Computed values

fcc Ni, +0.5% biaxial strain in the (110) plane by PBEsol+DMFT -> largest paramagnetic-state d-shell local moment at long times 0.313 μB, instantaneous d-shell moment (maximum over sites) 1.039 μB, m*/m_band 2.228
Bi3SbSe2Te4 [R3m], -1.5% uniaxial strain along [1-100] by PET-OMat-S+D3(BJ) (machine-learned potential) -> min. optical phonon freq. at Γ (imag. as negative) 19.14 cm^-1
4H-SiC [P63mc], fluorine interstitial complexed with silicon-site phosphorus (F_i–P_Si) by HSE06 hybrid DFT -> association energy for (P_Si-F_i)^2+ formed from P_Si^+ + F_i^+ (positive if bound) -0.40 eV, association energy for (P_Si-F_i)^0 formed from P_Si^+ + F_i^- (positive if bound) 0.37 eV
HfW2O8 [P-3m1] by HSE06 hybrid DFT -> magnetization M 0.00 Bohr magnetons per atom
CaAgRhH6 [F-43m], -1.5% uniaxial strain along [001] by r2SCAN meta-GGA -> D_calc 4.980 g cm⁻³, mean nearest-neighbor separation 1.833 Å, shortest Rh–neighbor distance in the first coordination shell 1.650 Å, longest Rh–X distance (X = first-shell neighbor) 1.652 Å, average transverse strain 0.453 %
Ba2FeSnO6 [Fm-3m] by r2SCAN+U -> electric field gradient (EFG) V_zz at barium nuclei 0.00 ×10²¹ V/m², electric field gradient (EFG) V_zz at iron nuclei 0.00 ×10²¹ V/m², electric field gradient (EFG) V_zz at tin nuclei 0.00 ×10²¹ V/m², electric field gradient (EFG) V_zz at oxygen nuclei 12.6 ×10²¹ V/m², η_Q(O) 0.00, abs(C_Q) for O 7.77 MHz
MgCd2F6 [P-31m] by PET-MAD-S 1.6+D3(BJ) (machine-learned potential) -> modulus of rigidity (Hill average) 31.82 GPa, E_Hill 85.50 GPa, elastic tensor component C11 149.8 GPa, elastic tensor component C12 85.76 GPa, elastic tensor component C13 76.23 GPa, elastic tensor component C33 89.26 GPa
Si2GeSn [Fmm2], +1% uniaxial strain along [001] by PET-OMat-S (machine-learned potential) -> strain-induced change in total energy 0.468 meV per atom, longitudinal stress in uniaxial tension (+) or compression (−) 0.711 GPa
C6H16B2Cl4N2 [P-1], +4.5% biaxial strain in the (001) plane by HSE06+D3 -> cell volume per atom 10.6 Å³ per atom
MnAu6Zn8 [R-3] by r2SCAN meta-GGA -> 3d-projected electron count per Mn site in the occupied bands 5.5, Mn 3d-band center vs. E_F (occupied states) -3.57 eV, 5d-projected electron count per Au site in the occupied bands 9.8, Au 5d-band center vs. E_F (occupied states) -5.16 eV, 3d-projected electron count per Zn site in the occupied bands 10, Zn 3d-band center vs. E_F (occupied states) -7.47 eV
RbBiGeS4 [P21/c] by r2SCAN+rVV10 -> cell volume per atom 26.9 Å³ per atom [experiment: volume = 27.41 Å³/atom (153 K, diffraction)]
amorphous ZrO2 with a crystalline AuNb overlayer by r2SCAN with HSE06 band edges (remark: a learned potential made the glass; doubtful) -> p-type barrier height 3.91 eV